First-principles data

Within r²SCAN, Na₃Th(PO₄)(P₂O₇) [P1̄] is found to have a computed direct gap Eg^dir of 5.76 eV and a computed energy gap including spin-orbit interaction of 5.70 eV. Within vdW-DF2, TlTaS₃ [Pnma] is found to have a computed direct gap Eg^dir of 0.87 eV. In the lab, it shows an optical gap of 0.78 eV (at an unstated temperature). CuAl₂O₄ (copper aluminate) [I4₁/amd] was studied in r2SCAN+U, where its computed direct gap Eg^dir equals 1.67 eV. Hf₃TeO₈ [P2₁/c] was studied in HSE, where its computed direct gap Eg^dir equals 4.14 eV.